Q: What does DFT (r2SCAN) give for trigonal CsLuS2 [P-3m1]?
A: The density is 5.51 g/cm^3, the E_compound − E_competing phases is 37 meV atom⁻¹ and the atomisation energy per atom is 4.78 eV atom⁻¹.

Q: What does r2SCAN with spin-orbit coupling give for BiSe2 [C2/m]?
A: The E_inv (r2SCAN, negative for inverted bands) is 0.47 eV.

Task: estimate the DFT (r2SCAN) result for monoclinic Li2Mg(CO3)2 [C2/m].
Answer: average volume per atom 9.7 A^3/atom

Q: What does DFT-PBEsol give for rock-salt NaI (0.5 GPa)?
A: The lattice constant a is 6.336 Å, the density is 3.915 g/cm^3, the average nearest-neighbor distance is 3.168 Å, the d_min(Na–first shell) is 3.168 Å, the longest Na–X distance (X = first-shell neighbor) is 3.168 Å and the dilatation ΔV/V is -2.644 %.
Experiment gives NaI (Fm-3m) at ambient pressure a = 6.46 Å (300 K) and a density of 3.66 g/cm³.

Q: What does DFT (r2SCAN) give for hexagonal Zr2TiO3 [P-62m]?
A: The shear modulus is 129 GPa and the modulus of elasticity in tension is 324 GPa.

Task: estimate the DFT (r2SCAN) result for rhombohedral GaAl4P4As [R3m].
Answer: formation energy per atom -0.67 eV atom⁻¹

Q: What does DFT (r2SCAN) give for tetragonal KCu5S4 [P-4m2]?
A: The density is 4.66 g/cm^3, the E_compound − E_competing phases is 5 meV atom⁻¹, the atomisation energy per atom is 3.69 eV atom⁻¹ and the total DOS at the Fermi energy is 0.57 per eV per atom.

Q: What does PET-OMAD-S (machine-learned potential) give for orthorhombic TaNbMo2 [Cmm2]?
A: The average volume per atom is 16.4 A^3/atom.

Task: estimate the DFT-PBE result for cubic Ta13Sn3 [Fm-3].
Answer: density 14.99 g/cm^3, E_compound − E_competing phases -31 meV atom⁻¹, atomisation energy per atom 7.26 eV atom⁻¹ and total DOS at the Fermi energy 1.13 per eV per atom

Task: estimate the derived from HSE06+D3 and from r2SCAN's bands fitted to HSE06's (with spin-orbit coupling) result for CuBr-IV [P4/nmm] (temperature: 300, bands: hse06, carriers: holes, doping: 19).
Answer: theoretical band-gap energy (incl. SOC) 2.35 eV
In experiments on CuBr (F-43m), the band gap is 3.08 eV.

Q: What does DFT (r2SCAN) give for double perovskite LiSr2ReO6 [Fm-3m]?
A: The magnetization M is 0.00 Bohr magnetons per atom.

Task: estimate the DFT (r2SCAN) result for tetragonal Ni2AlSi [P4/mmm].
Answer: 300 K resistivity of 8-nm-wide square nanowires calculated with the r²SCAN functional 19.3 μΩ-cm

Task: estimate the PET-MAD-S 1.6 (machine-learned potential) result for trigonal HfWSi [P3m1].
Answer: Voigt–Reuss–Hill shear modulus 59.48 GPa, Hill Young's modulus E_H 158.2 GPa, elastic constant C11 216.0 GPa, elastic constant C12 83.67 GPa, elastic constant C13 148.0 GPa and elastic constant C33 253.5 GPa

Task: estimate the DFT (r2SCAN) result for cubic LiSr2CuH6 [Pm-3m].
Answer: density 3.89 g/cm^3, E_compound − E_competing phases 26 meV atom⁻¹ and atomisation energy per atom 2.79 eV atom⁻¹

Task: estimate the DFT (r2SCAN) result for Mg2InB2 [P63/mmc].
Answer: width of the transparency window above the lowest plasmon 0.00 eV, spectral bandwidth of optical hyperbolicity 0.33 eV, C* 2, CIELAB lightness 88, red–green coordinate a* 0.00 and yellowness (b*) -2

Q: What does r2SCAN+rVV10 give for triclinic HgC2N3 [P-1]?
A: The frequency of the lowest-lying optical mode is 39 cm^-1, the frequency of the highest optical mode at the Γ point (LO–TO splitting included) is 2332 cm^-1 and the total width Δω of the hyperbolic spectral ranges is 255 cm^-1.

Task: estimate the r2SCAN+rVV10 result for tetragonal Cs2PbCuCl6 [I4/mmm].
Answer: average volume per atom 28.2 A^3/atom

Q: What does DFT-PBEsol give for tetragonal AlB2N2P [I-4m2]?
A: The formation energy per atom is -0.68 eV atom⁻¹.

Q: What does r2SCAN+rVV10 give for trigonal HgAsO3 [P-31m]?
A: The theoretical bandgap is 1.88 eV.

Q: What does r2SCAN+rVV10 give for RbGeCl3 [R3c]?
A: The density is 2.97 g/cm^3, the E_compound − E_competing phases is 25 meV atom⁻¹ and the atomisation energy per atom is 3.31 eV atom⁻¹.

Task: estimate the DFT (r2SCAN) result for trigonal RbLaS2 [P-3m1].
Answer: theoretical minimum direct band gap 3.32 eV

Q: What does DFT-PBE give for LiNbO3-type MgSiO3 (uniaxially strained by +3% along [0001])?
A: The frequency of the lowest Γ-point optical mode (negative values denote imaginary frequencies) is 273.4 cm^-1, the ε_∞ (isotropic average) is 3.402, the polarization-averaged long-wavelength refractive index is 1.845 and the linear birefringence (e-ray index minus o-ray index) is 0.032.
Experimentally, unstrained MgSiO3 (enstatite (orthorhombic), Pbca) has a size of the birefringence of 0.009. Experimentally, unstrained MgSiO3 (Pbca) has an electronic permittivity of 2.66 (along c, 60 K, polarised infrared reflectance). Experimentally, unstrained MgSiO3 (clinoenstatite) has a refractive index of 1.654 (at 589 nm, single value for biaxial crystal).

Task: estimate the DD-r2SCANH with spin-orbit coupling result for CaGeO3 perovskite [Pnma].
Answer: DD-r²SCANH E_g(min. direct) − E_g(fundamental) 0.07 eV

Q: What does DFT-PBEsol give for wurtzite CdS [P63mc] (+0.5% biaxial strain in the (0001) plane)?
A: The frequency of the lowest Γ-point optical mode (negative values denote imaginary frequencies) is 44.89 cm^-1, the average lattice thermal conductivity at room temperature is 14.24 W/mK, the κ_L perpendicular to c at room temperature is 14.18 W/mK, the c-axis phonon thermal conductivity κ_ph at room temperature is 14.36 W/mK and the mean κ_lat of the monoisotopic crystal at room temperature is 14.98 W/mK.
When unstrained CdS (P63mc) is measured, the thermal conductivity is 16 W/(m K) (300 K). When unstrained CdS (greenockite, P63mc) is measured, the thermal conductivity is 14 W/(m K) (in the basal plane). When unstrained CdS (wurtzite, P63mc) is measured, the thermal conductivity is 0.2 W/(cm K) (along c).